| compound | symmetry | system | functional | remark | result |
|---|---|---|---|---|---|
| SrLa2GeN | P4/mmm | - | r²SCAN+rVV10 | - | CIELAB lightness L* 69; color coordinate a* 3; CIELAB yellow-blue coordinate b* -6; C* value in CIELAB color space 7 |
| ScMg2BiO6 | R3 | p-type transport | r²SCAN + SOC | - | Seebeck coefficient S at T = 300 K and doping concentration 1e+18 cm⁻³ 792 uV/K; Seebeck coefficient S at T = 300 K and doping concentration 1e+19 cm⁻³ 594 uV/K; Seebeck coefficient S at T = 300 K and doping concentration 1e+20 cm⁻³ 396 uV/K; Seebeck coefficient S at T = 300 K and doping concentration 1e+21 cm⁻³ 204 uV/K |
| FeSO4 | Pnma | (100) surface, ending in half a plane of Fe over 3 O | r²SCAN+U | - | sphere-integrated magnetic moment of the topmost iron atoms 3.28 μ_B |
| Ti4NbAl3 | P4/mmm | - | r2SCAN | - | CIELAB lightness L* 81; color coordinate a* 1; CIELAB yellow-blue coordinate b* 4; C* value in CIELAB color space 4 |
| Hf2AsTe2 | R-3m | - | Eliashberg theory (on r²SCAN's linear response, with PBEsol's spin-orbit correction) | - | Sommerfeld coefficient γ (r2SCAN, SOC-corrected where applicable) 4.79 mJ/(mol K²); anisotropic Migdal–Eliashberg critical temperature Tc (r²SCAN, SOC-corrected where applicable) 0.2 K; electron-phonon coupling parameter λel-ph 0.39; isotropic Eliashberg Tc (r2SCAN, SOC-corrected where applicable) 0.2 K; intrinsic London penetration depth from r²SCAN, with any correction for spin-orbit coupling 66 nm; r2SCAN superconducting coherence length in the clean limit, including any spin-orbit correction 3462 nm |
| amorphous In62Ga38 oxide | - | - | r²SCAN+rVV10 | a learned potential made the glass | site-averaged Ga Born charge 2.95 e; site-averaged In Born charge 3.28 e; site-averaged O Born charge -2.09 e |
| a-ZrO2–Pd3Ir interface | - | - | r²SCAN with HSE06 band edges | a learned potential made the glass; doubtful | p-type barrier height 3.097 eV |
| Au12AgMg3 | P4/mmm | - | r2SCAN | - | mean imaginary part of the interband dielectric function from 800 to 2500 nm 20 |
| Ga3Sc5 | P63/mcm | - | r²SCAN+D4 | - | magnetic moment per atom 0.00 μB/atom |
| rhombohedral TiBaO3(11-20) | - | top layer half a layer of O, then BaTiO | r2SCAN | - | energy of filled surface states above the top of the valence band 0.25 eV; energy of the lowest unoccupied surface state below the CBM 0.22 eV; direction-averaged surface stress (tensile positive) 0.4 N/m |
| Bi4Y3La | Cmmm | - | r²SCAN+rVV10 | - | occupation n_5d per La atom 2.0; occupation n_4f per La atom 0.2; occupied La 4f band center relative to the Fermi level -1.41 eV; occupation n_4d per Y atom 1.9; occupation n_6s per Bi atom 1.6; occupied Bi 6s band center relative to the Fermi level -10.67 eV |
| PdZnTeO6 | P-31c | - | r2SCAN | - | electric field gradient Vzz at Zn -0.60 ×10²¹ V/m²; EFG asymmetry (Zn) 0.00; magnitude of the Zn quadrupole coupling constant 1.76 MHz; position of the highest-frequency peak in the zinc NQR spectrum 0.529 MHz; electric field gradient Vzz at Te 5.83 ×10²¹ V/m²; EFG asymmetry (Te) 0.00 |
| Au2HgO4 | I41/a | - | r2SCAN | - | electron band mass 0.36 mₑ |
| Fd-3m ZnAl2S4(110) on Fm-3m HfO2(110) | - | - | r²SCAN+rVV10 with HSE06 band edges | - | VBM of the film relative to the substrate 1.26 eV; CBM of the film relative to the substrate -0.760 eV |
| Ba2LuH3O2 | Cccm | - | an estimate of Ce³⁺'s light (PBEsol ΔSCF and a learned potential's force constants, scaled to measurement) | - | estimated Ce³⁺ 5d–4f photoluminescence (PL) energy 1.92 eV |
| Na4BeGaGe4O12(OH) | P1 | - | r2SCAN | - | modulus of elasticity in shear 22 GPa; Young modulus 57 GPa |
| Ba2Ti11O24 | P1 | - | r2SCAN | - | heat of formation -3.34 eV per atom |
| HfCl4 | I-42m | same cell size and shape as TiCl4 | HSE06+BSE | - | binding energy of the lowest zero-momentum exciton 2.501 eV; lowest bright exciton energy 4.163 eV; RI at 589 nm (incl. excitons) 1.810 |
| CuMo3Ti4 | Pmmm | - | r2SCAN | - | heat of formation -0.07 eV per atom |
| AlGa2Ag | P3m1 | - | r2SCAN | - | average QTAIM charge of Ag -0.12 e; average QTAIM charge of Ga -0.18 e; average QTAIM charge of Al 0.48 e |
| GaHg2AgS4 | I-42m | p-type transport | r²SCAN + SOC | The undoped crystal's own electrons and holes change the coefficient by 10 μV/K or more up to 10¹⁸ per cm³ at 600 K and up to 10¹⁹ at 900 K, and the second set's often at heavier doping and lower temperature too. Those values, of which some even have their sign reversed, hang on the gap, and on giving electrons and holes the same relaxation time. r2SCAN usually makes a gap too narrow. HSE06 gives these bands a gap of 1.20 eV | maximum S²σ/τ at 300 K for abs(S) ≥ 100 μV/K 15 ×10¹⁰ W/(m K² s) |
| CoNiO3 | P-1 | - | HSE06 | - | theoretical electronic band gap 1.95 eV |
| Sc4C5 | Pbam | - | r2SCAN | - | theoretical electronic band gap 0.00 eV |
| ordered ZnS0.6Se0.2Te0.2 | R3m | - | MACE-MPA-0 (machine-learned potential) | - | heat of formation -0.69 eV per atom |
| In2Ag2SiSe6 | Cc | - | r²SCAN and r²SCAN+rVV10 | - | ε_inf 7.28; ε0 − ε∞ 3.81; RI 2.70; birefringence Δn 0.107; normal-incidence reflectance below the band gap 0.211; electronic contribution to the polarizability 45.6 Å³ per formula unit |
| C4H8Br2CuN2O4 | C2/c | - | r²SCAN+rVV10 | - | modulus of elasticity in shear 10.8 GPa; Young modulus 27.8 GPa; transverse contraction ratio 0.29; mass per unit volume 2.66 g/cm^3; bulk modulus (K) 21.8 GPa; AU 0.92 |
| ScTeSe4 | C2/m | - | HSE06+D3(BJ) | - | density of states within about 0.2 eV of the Fermi energy 0.370 states/eV per atom |
| I4/mmm Ca2ZnN2(001) on P-4m2 InGaAs2(100) [zincblende (110)] | - | - | r²SCAN+rVV10 with HSE06 band edges | - | VBM of the film relative to the substrate 0.294 eV; CBM of the film relative to the substrate 1.33 eV |
| In5Rh2Ba | Immm | - | LDA | - | density of states within about 0.2 eV of the Fermi energy 0.512 states/eV per atom |
| AmCs2Cl4 | I4/mmm | - | r²SCAN+rVV10 | - | occupation n_5p per Cs atom 6.0; Cs 5p-band center vs. VBM (occupied states) -10.51 eV; occupation n_6d per Am atom 1.1; Am 6d-band center vs. VBM (occupied states) -5.86 eV; occupation n_5f per Am atom 7.0; Am 5f-band center vs. VBM (occupied states) -0.29 eV |
| Bi2Ba5O2 | C2/m | - | HSE12 | - | theoretical min. direct gap 1.653 eV |
| MnVP2O8F2 | P-1 | - | r²SCAN+U | - | heat of formation -2.44 eV per atom |